Formula	Symmetry	Theory	Result	expt.
Ag3Al2F9	R-3c, #167	r2SCAN shifted to the HSE06 gap	static index of refraction (electronic only) 1.56; high-frequency dielectric constant 2.44; real refractive index (589 nm) 1.57; long-wavelength birefringence 0.017; optical anisotropy Δn (589 nm) 0.018; Abbe's number 70	-
K2UNp2Se6	C2/m, #12	r2SCAN+rVV10 shifted to the HSE06 gap	static index of refraction (electronic only) 2.40; high-frequency dielectric constant 5.78; real refractive index (589 nm) 2.36; long-wavelength birefringence 0.590; optical anisotropy Δn (589 nm) 0.979; direct-transition absorption onset at α = 1 × 10⁴ cm⁻¹ 1.99 eV	-
Mn4FeO8	C2/m, #12	r2SCAN+U shifted to the HSE06 gap	static index of refraction (electronic only) 2.45; high-frequency dielectric constant 6.00; real refractive index (589 nm) 3.18; long-wavelength birefringence 0.432; optical anisotropy Δn (589 nm) 1.178; direct-transition absorption onset at α = 1 × 10⁴ cm⁻¹ 1.93 eV	-
FrGeH3	Pmn2_1, #31	r2SCAN+rVV10 shifted to the HSE06 gap	static index of refraction (electronic only) 2.03; high-frequency dielectric constant 4.10; real refractive index (589 nm) 2.15; long-wavelength birefringence 0.023; optical anisotropy Δn (589 nm) 0.027; direct-transition absorption onset at α = 1 × 10⁴ cm⁻¹ 2.71 eV	-
SrCa2Te3	Immm	r2SCAN shifted to the HSE06 gap + spin-orbit coupling	static index of refraction (electronic only) 2.39; high-frequency dielectric constant 5.72; real refractive index (589 nm) 2.57; long-wavelength birefringence 0.002; optical anisotropy Δn (589 nm) 0.003; direct-transition absorption onset at α = 1 × 10⁴ cm⁻¹ 3.07 eV	-
La2NiAlO6	C2/m, #12	r2SCAN+U shifted to the HSE06 gap	static index of refraction (electronic only) 2.30; high-frequency dielectric constant 5.27; real refractive index (589 nm) 2.56; long-wavelength birefringence 0.289; optical anisotropy Δn (589 nm) 0.342; direct-transition absorption onset at α = 1 × 10⁴ cm⁻¹ 2.24 eV	-
CoMnSeO6	C2/c	r2SCAN+U shifted to the HSE06 gap	static index of refraction (electronic only) 2.48; high-frequency dielectric constant 6.13; real refractive index (589 nm) 2.92; long-wavelength birefringence 0.257; optical anisotropy Δn (589 nm) 0.637; direct-transition absorption onset at α = 1 × 10⁴ cm⁻¹ 1.84 eV	-
Rb3LaU2Se6	C2/m, #12	r2SCAN+rVV10 shifted to the HSE06 gap	static index of refraction (electronic only) 2.59; high-frequency dielectric constant 6.72; real refractive index (589 nm) 1.88; long-wavelength birefringence 0.565; optical anisotropy Δn (589 nm) 0.515; direct-transition absorption onset at α = 1 × 10⁴ cm⁻¹ 1.05 eV	-
Na3CoO4	Fmm2	r2SCAN+U shifted to the HSE06 gap	static index of refraction (electronic only) 2.09; high-frequency dielectric constant 4.35; real refractive index (589 nm) 2.38; long-wavelength birefringence 0.377; optical anisotropy Δn (589 nm) 0.509; direct-transition absorption onset at α = 1 × 10⁴ cm⁻¹ 2.41 eV	-
C9H6IN	P2_1/c, #14	r2SCAN+rVV10 shifted to the HSE06 gap	static index of refraction (electronic only) 1.97; high-frequency dielectric constant 3.88; real refractive index (589 nm) 2.06; long-wavelength birefringence 0.345; optical anisotropy Δn (589 nm) 0.407; Abbe's number 13	-
tellurite (tellurium(IV) oxide)	-	r2SCAN+rVV10 shifted to the HSE06 gap	static index of refraction (electronic only) 2.20; high-frequency dielectric constant 4.85; real refractive index (589 nm) 2.29; long-wavelength birefringence 0.203; optical anisotropy Δn (589 nm) 0.256; Abbe's number 18	refractive index = 2.18 (tellurite, orthorhombic, at 671 nm), size of the birefringence = 0.35 (tellurite, single crystal, at 671 nm); TeO2 (alpha, tetragonal paratellurite, P41212): electronic permittivity = 5.38 (single crystal, along c, 300 K, FT-IR reflectance)
C8H13NO5S	Cmc2_1, #36	r2SCAN+rVV10 shifted to the HSE06 gap	static index of refraction (electronic only) 1.64; high-frequency dielectric constant 2.69; real refractive index (589 nm) 1.66; long-wavelength birefringence 0.096; optical anisotropy Δn (589 nm) 0.105; Abbe's number 47	-
C9H16O	P3_1, #144	r2SCAN+rVV10 shifted to the HSE06 gap	static index of refraction (electronic only) 1.61; high-frequency dielectric constant 2.58; real refractive index (589 nm) 1.62; long-wavelength birefringence 0.010; optical anisotropy Δn (589 nm) 0.011; Abbe's number 69	-
PbMo3(BO3)4	C2, #5	r2SCAN+U shifted to the HSE06 gap	static index of refraction (electronic only) 2.11; high-frequency dielectric constant 4.46; real refractive index (589 nm) 2.09; long-wavelength birefringence 0.115; optical anisotropy Δn (589 nm) 0.122; direct-transition absorption onset at α = 1 × 10⁴ cm⁻¹ 1.09 eV	-
InTeBr	P21/c	r2SCAN+rVV10 shifted to the HSE06 gap	static index of refraction (electronic only) 2.46; high-frequency dielectric constant 6.07; real refractive index (589 nm) 2.71; long-wavelength birefringence 0.153; optical anisotropy Δn (589 nm) 0.203; direct-transition absorption onset at α = 1 × 10⁴ cm⁻¹ 2.64 eV	-
Rb3FeF6	Fm-3m, #225	r2SCAN+U shifted to the HSE06 gap	static index of refraction (electronic only) 1.45; high-frequency dielectric constant 2.11; real refractive index (589 nm) 1.46; Abbe's number 66; direct-transition absorption onset at α = 1 × 10⁴ cm⁻¹ 6.45 eV; calculated excess of the optical onset over the energy gap 1.05 eV	-
C9H3FMn2O6	C2/c, #15	r2SCAN+rVV10 shifted to the HSE06 gap	static index of refraction (electronic only) 1.74; high-frequency dielectric constant 3.03; real refractive index (589 nm) 1.78; long-wavelength birefringence 0.294; optical anisotropy Δn (589 nm) 0.323; Abbe's number 26	-
SrYAgSe3	Pnma, #62	r2SCAN+rVV10 shifted to the HSE06 gap	static index of refraction (electronic only) 2.57; high-frequency dielectric constant 6.62; real refractive index (589 nm) 2.78; long-wavelength birefringence 0.030; optical anisotropy Δn (589 nm) 0.047; direct-transition absorption onset at α = 1 × 10⁴ cm⁻¹ 2.52 eV	-
Y2MgRhO6	P21/c	r2SCAN shifted to the HSE06 gap	static index of refraction (electronic only) 2.57; high-frequency dielectric constant 6.61; real refractive index (589 nm) 1.35; long-wavelength birefringence 0.360; optical anisotropy Δn (589 nm) 2.286; direct-transition absorption onset at α = 1 × 10⁴ cm⁻¹ 1.66 eV	-
Na2CuP	Cmcm, #63	r2SCAN shifted to the HSE06 gap	static index of refraction (electronic only) 2.88; high-frequency dielectric constant 8.31; long-wavelength birefringence 0.853; optical anisotropy Δn (589 nm) 1.018; direct-transition absorption onset at α = 1 × 10⁴ cm⁻¹ 1.72 eV; calculated excess of the optical onset over the energy gap 0.41 eV	-
CsAsPo2	R-3m	r2SCAN+rVV10 shifted to the HSE06 gap	static index of refraction (electronic only) 4.51; high-frequency dielectric constant 20.3; real refractive index (589 nm) 4.69; long-wavelength birefringence 1.141; optical anisotropy Δn (589 nm) 0.418; direct-transition absorption onset at α = 1 × 10⁴ cm⁻¹ 0.66 eV	-
LaSe2	Pma2	r2SCAN+rVV10 shifted to the HSE06 gap	static index of refraction (electronic only) 3.51; high-frequency dielectric constant 12.3; real refractive index (589 nm) 3.43; long-wavelength birefringence 1.226; optical anisotropy Δn (589 nm) 0.788; direct-transition absorption onset at α = 1 × 10⁴ cm⁻¹ 1.55 eV	-
trirhenium nonachloride	R-3m, #166	r2SCAN+rVV10 shifted to the HSE06 gap	static index of refraction (electronic only) 2.47; high-frequency dielectric constant 6.11; long-wavelength birefringence 0.242; optical anisotropy Δn (589 nm) 1.529; direct-transition absorption onset at α = 1 × 10⁴ cm⁻¹ 1.56 eV	-
Cu2CoGeSe4	I-42m	r2SCAN shifted to the HSE06 gap	static index of refraction (electronic only) 3.25; high-frequency dielectric constant 10.5; real refractive index (589 nm) 3.71; long-wavelength birefringence 0.140; optical anisotropy Δn (589 nm) 0.911; direct-transition absorption onset at α = 1 × 10⁴ cm⁻¹ 1.41 eV	-
strontium hexahydroxozincate	P2_1/c, #14	r2SCAN shifted to the HSE06 gap	static index of refraction (electronic only) 1.67; high-frequency dielectric constant 2.80; real refractive index (589 nm) 1.69; long-wavelength birefringence 0.009; optical anisotropy Δn (589 nm) 0.009; Abbe's number 62	-
MnVF4	Cmmm, #65	r2SCAN+U shifted to the HSE06 gap	static index of refraction (electronic only) 1.53; high-frequency dielectric constant 2.33; real refractive index (589 nm) 1.54; long-wavelength birefringence 0.014; optical anisotropy Δn (589 nm) 0.013; Abbe's number 56	-
CdPaPuO6	P4_2nm, #102	r2SCAN shifted to the HSE06 gap	static index of refraction (electronic only) 2.13; high-frequency dielectric constant 4.53; real refractive index (589 nm) 2.19; long-wavelength birefringence 0.081; optical anisotropy Δn (589 nm) 0.082; Abbe's number 22	-
K2Co(OH)6	R-3, #148	r2SCAN+U shifted to the HSE06 gap	static index of refraction (electronic only) 1.81; high-frequency dielectric constant 3.29; real refractive index (589 nm) 1.88; long-wavelength birefringence 0.035; optical anisotropy Δn (589 nm) 0.045; Abbe's number 16	-
TaCu3Po2Se2	Cmm2, #35	r2SCAN shifted to the HSE06 gap + spin-orbit coupling	static index of refraction (electronic only) 2.99; high-frequency dielectric constant 8.96; real refractive index (589 nm) 3.72; long-wavelength birefringence 0.201; optical anisotropy Δn (589 nm) 0.451; direct-transition absorption onset at α = 1 × 10⁴ cm⁻¹ 1.93 eV	-
C4H4N4Cl2	P2_1/c, #14	r2SCAN+rVV10 shifted to the HSE06 gap	static index of refraction (electronic only) 1.91; high-frequency dielectric constant 3.65; real refractive index (589 nm) 2.02; long-wavelength birefringence 0.469; optical anisotropy Δn (589 nm) 0.597; Abbe's number 7.5	-
CaSbO2At	Cmcm, #63	r2SCAN shifted to the HSE06 gap + spin-orbit coupling	static index of refraction (electronic only) 2.34; high-frequency dielectric constant 5.47; real refractive index (589 nm) 2.49; long-wavelength birefringence 0.123; optical anisotropy Δn (589 nm) 0.171; Abbe's number 11	-
Ca3Ag2Br8	C2/m, #12	r2SCAN+rVV10 shifted to the HSE06 gap	static index of refraction (electronic only) 1.85; high-frequency dielectric constant 3.42; real refractive index (589 nm) 1.89; long-wavelength birefringence 0.044; optical anisotropy Δn (589 nm) 0.048; Abbe's number 29	-